DFT results

According to r2SCAN+rVV10, tetragonal Al2BeS4 in I-4 has a density of 2.40 g/cm^3, an energy relative to competing phases of 8 meV per atom and an E_coh of 4.63 eV atom⁻¹.
At the PBE level, cubic LiBa3 in Fm-3m (remark: doubtful: it includes the strain energy of another functional's geometry) shows a mixing enthalpy (reference states: Ba and Li, both in space group Im-3m) of 133.0 meV per atom.
At the r2SCAN+rVV10 level, rhombohedral BiOI in R-3m shows a mean atomic volume of 25 Å^3/atom. Measurements on BiOI (P4/nmm) find a volume of 24.34 Å³/atom (295 K, diffraction).
According to r2SCAN+rVV10, tetragonal PaSbTe in P4/nmm has a bulk modulus K of 70 GPa.